Calculated properties

We ran HSE06 on BaIn2O4 (P21/c) and found that its calculated direct band gap is 2.74 eV and its calculated energy gap including spin-orbit interaction is 2.74 eV. When it is measured, the band gap is 2.8 eV (monoclinic, powder, diffuse reflectance).

We ran r2SCAN on MnTi5N6 (manganese titanium nitride) (#12) and found that its minimum titanium–nitrogen bond distance d_min is 2.10 Å and its minimum manganese–nitrogen bond distance d_min is 2.15 Å.

When Ni on Cd's site in zinc-blende CdTe (F-43m) is calculated with r2SCAN+rVV10 with HSE06 band edges (remark: further charges may be stable), the (−/0) charge transition level above the VBM is 1.16 eV and the (−/0) charge transition level below the CBM is 0.41 eV. Experimentally, CdTe (F-43m) has a defect level below the conduction band of 0.92 eV (for Ni, deep acceptor, Cd site).

When Mn2FeSbO6 (P21/c) is calculated with HSE06, the max. abs. magnetic moment per Mn atom (within atomic spheres) is 4.21 μB, the max. abs. magnetic moment per Fe atom (within atomic spheres) is 4.05 μB and the max. abs. magnetic moment per O atom (within atomic spheres) is 0.12 μB.